DFT results

At the r²SCAN level, As₄Hf₄Ir₃Rh in P4̄3m shows a G_VRH of 64.50 GPa, a Young's modulus E in the Hill approximation of 172.2 GPa, a ΔE_mix vs. F4̄3m HfRhAs and F4̄3m HfIrAs of 0.548 meV atom⁻¹, a Voigt-Reuss-Hill Poisson ratio ν_VRH of 0.335, a vL (polycrystal) of 4.552 km s⁻¹ and an aggregate shear-wave velocity VS of 2.269 km s⁻¹.
At the r²SCAN level, Sc13Ag2 in P-1 shows a net magnetic moment μ of 0.45 μ_B/atom.
According to r²SCAN + spin-orbit coupling, holes in the valence band of AsCaSbSrZn in Cmc2₁ (remark: The undoped crystal's own electrons and holes change the coefficient by 10 μV/K or more up to 10¹⁸ per cm³ at 900 K, and the second set's often at heavier doping and lower temperature too. Those values hang on the gap, and on giving electrons and holes the same relaxation time. r2SCAN usually makes a gap too narrow. HSE06 gives these bands a gap of 0.83 eV) has a peak τ-scaled power factor σS²/τ at room temperature of 3.2 ×10¹⁰ W/(m K² s), a peak τ-scaled power factor σS²/τ at 600 K of 10 ×10¹⁰ W/(m K² s) and a peak τ-scaled power factor σS²/τ at 900 K of 19 ×10¹⁰ W/(m K² s).
According to r²SCAN+U, a (100) slab of InMoO₄ in Cmmm (top layer O, then InMoO₂) has a depth of empty surface states below the conduction band minimum of 0.86 eV and a direction-averaged surface stress (tensile positive) of 1.2 N/m.
At the r²SCAN level, Ag₆ClFSe₂ in R3 shows an atomic volume of 20.1 Å³ per atom.
According to GGA-PBEsol, Br₄Cs₃F₄Rb in Amm2 has a low-frequency dielectric constant of 10.2.
At the r²SCAN level, La₄Pd₁₅Y in P4/mmm shows a Fermi-level density of states of 0.24 per eV per atom.
According to r²SCAN, CaCu₅In in R3̄m has a heat of formation of -0.16 eV/atom.
At the PET-OMat-S (machine-learned potential) level, Cd₄MgSe₃Te₂ in P1 shows a lowest zone-centre optic mode frequency (negative when imaginary) of 43.53 cm⁻¹.
At the r²SCAN level, AlAsSZn in R3m shows an energy separation ΔE to the next valence band of 0.00 eV.
According to HSE, Ag₂PbTe₄Zn in I4̄2m has a heat of formation of -0.25 eV/atom.
According to HSE, CaLa₂Te₄ in I4̄2d has a net magnetic moment μ of 0.00 μ_B/atom.
According to r²SCAN, NaZrS2 in R-3m has an atomic volume of 19.8 Å³ per atom.
At the r²SCAN level, LiTiSi in P63/mmc shows a net magnetic moment μ of 0.00 μ_B/atom.
According to r²SCAN, orthorhombic MgN₂Si has a Debye average elastic wave velocity (vm) of 6.65 km s⁻¹, a fastest elastic wave speed in any crystal direction of 10.96 km s⁻¹, a minimum acoustic velocity v_min over all propagation directions of 5.22 km s⁻¹, a Zac (polycrystalline) of 32.6 MRayl and a minimum lattice thermal conductivity at room temperature (Cahill model) of 1.63 W m-1 K-1. Experiment gives it a mean speed of sound of 6.65 km/s (polycrystal).
According to GW (G0W0 from PBE), GeO₈Ti₃ in P2/m has a calculated min. direct gap of 3.123 eV.
According to r²SCAN-L, BaSi₆Y₂ in R3̄m (remark: doubtful) has a mean density of states in a window of roughly ±0.2 eV centred on EF of 0.526 states/eV per atom.
According to rev-vdW-DF2, H₂HfSe in R3m has a lowest zone-centre optic mode frequency (negative when imaginary) of 145.1 cm⁻¹.
According to r²SCAN, AgF₆Ra₂ in Cmce has an n-type DOS effective mass of 8.1 m0, a Nc at room temperature of 5.8e+20 cm^-3, an energy distance to the next-lowest conduction band with the same spin orientation of 0.00 eV, an absolute energy difference between the majority- and minority-spin conduction band edges of 3.40 eV, a hole effective mass of 3.4 m0 and a hole density-of-states effective mass of 5.8 m0.
At the GGA-PBEsol level, Mg₂Pd₃Pt₉Sc₂ in Cm (Cm order with 33% unlike pairs) shows an atomic volume of 15.2 Å³ per atom.
At the r²SCAN level, Ca3Ge2As4 in P21/c shows a heat of formation of -0.93 eV/atom.
At the GGA-PBEsol level, CdIn₄P₄Se in R3m (+2.4% shear strain between [1-100] and [11-20]) shows a lowest zone-centre optic mode frequency (negative when imaginary) of 31.35 cm⁻¹.
At the r²SCAN level, Pr₃Zn₁₁ in Immm shows a plasma frequency ωp of 3.3 eV, a square root of the mean-square Fermi velocity of 0.44 ×10⁶ m/s, a spin-summed Fermi-level DOS of 0.41 per eV per atom, an electron-phonon coupling strength of 0.58, a λtr of 0.61 and a phonon energy at which the cumulative transport electron-phonon coupling reaches half its total of 10 meV.
At the GGA-PBEsol level, a (110) slab of MoTcW₂ in Fm3̄m shows a specific surface energy of 3.22 J/m2.